- sodium magnesium phosphide NaMgP [P6_3mc, no. 186]: DFT (r2SCAN) volume 19.6 Å3/atom
- iron ruthenium phosphide FeRuP4 [P2/m, no. 10]: DFT (r2SCAN) volume 13.6 Å3/atom
- TiNBr [R-3m, no. 166], [11-20] axis strained uniaxially by -2%: rVV10 volume 16.4 Å3/atom; vs experiment: unstrained TiNBr (Pmmn): volume 18.26 Å³/atom (diffraction)
- RuO4 [P-43n]: HSE06+D3 volume 15.5 Å3/atom
- strontium iron neptunium oxide Sr2FeNpO6 [P2_1/c, no. 14]: r2SCAN+U volume 13.8 Å3/atom
- tungsten molybdenum oxide W3MoO12 [I4mm, no. 107]: hybrid DFT (HSE06) volume 13.9 Å3/atom
- Y4H11F [Cm, no. 8]: DFT-PBEsol volume 9.5 Å3/atom
- CaY2Rh9 [R-3m]: DFT (r2SCAN) volume 17.1 Å3/atom
- platinum silicide Pt2Si [I4/mmm, no. 139]: rev-vdW-DF2 volume 15.7 Å3/atom; vs experiment: volume 15.49 Å³/atom (diffraction)
- KTlBr4 [I41/a]: r2SCAN+rVV10 volume 34.8 Å3/atom
- potassium chromium telluride KCr3Te3 [P6_3/m, no. 176]: DFT (r2SCAN) volume 27.5 Å3/atom
- LiNbO3-type ZnSnO3 [R3c, no. 161]: SCAN+rVV10 volume 11.2 Å3/atom
- PtInSn [F-43m]: PET-OMAD-S (machine-learned potential) volume 21.8 Å3/atom
- Ti-Al-Mo compound TiAlMo5 [Fmm2, no. 42], P = 6 GPa: DFT-PBEsol volume 14.9 Å3/atom
- CS2 [P4_2/mnm, no. 136]: SCAN+rVV10 volume 25.9 Å3/atom
- calcium zinc iridium oxide CaZn2IrO6 [C2/c, no. 15]: DFT (r2SCAN) volume 12.2 Å3/atom
- Rb2CuAuBr2Cl4 [I4/mmm]: r2SCAN+rVV10 volume 27.0 Å3/atom
- orthorhombic Sb2Se3 [Pnma]: r2SCAN+rVV10 volume 27.8 Å3/atom; vs experiment: volume 26.92 Å³/atom (diffraction)
- NaAsTe2 [R3m, no. 160]: DFT (LDA) volume 27.2 Å3/atom
- zinc aluminum indium oxide Zn2AlIn3O8 [R-3m, no. 166]: DFT-PBEsol volume 11.9 Å3/atom
- Hf7TiC2N2 [Pmm2, no. 25]: DFT-PBEsol volume 15.1 Å3/atom
- zirconium tantalum oxide Zr15TaO32 [I222, no. 23]: DFT (r2SCAN) volume 11.3 Å3/atom
- Pt-Cu compound Pt5Cu3 [Cmmm, no. 65]: HSE12s volume 14.0 Å3/atom
- Mn-Co-In-Ga compound MnCo2InGa2 [I4/mmm, no. 139]: DFT (r2SCAN) (remark: doubtful) volume 13.8 Å3/atom
- hafnium tantalum selenide Hf2TaSe6 [R-3, no. 148], (0001) in-plane biaxial strain of +0.8%: rev-vdW-DF2 volume 23.9 Å3/atom
- spinel Sn3N4 [Fd-3m]: r2SCAN0 volume 12.8 Å3/atom
- cubic double perovskite Sr2AlSbO6: r2SCAN+rVV10 volume 11.7 Å3/atom
- Au-In compound AuIn5 [Cmmm, no. 65]: DFT-PBEsol volume 23.5 Å3/atom
- IrPdCo2Si2 [P4mm]: DFT (r2SCAN) volume 12.4 Å3/atom
- Sr-Ga compound Sr3Ga2 [P4/mbm, no. 127]: DFT (r2SCAN) volume 34.6 Å3/atom
- cesium barium tin selenide Cs2BaSn2Se4 [C2/m, no. 12]: r2SCAN+rVV10 volume 35.7 Å3/atom
- nickel zinc antimonide Ni9Zn2Sb [P4/mmm, no. 123]: DFT (r2SCAN) volume 11.5 Å3/atom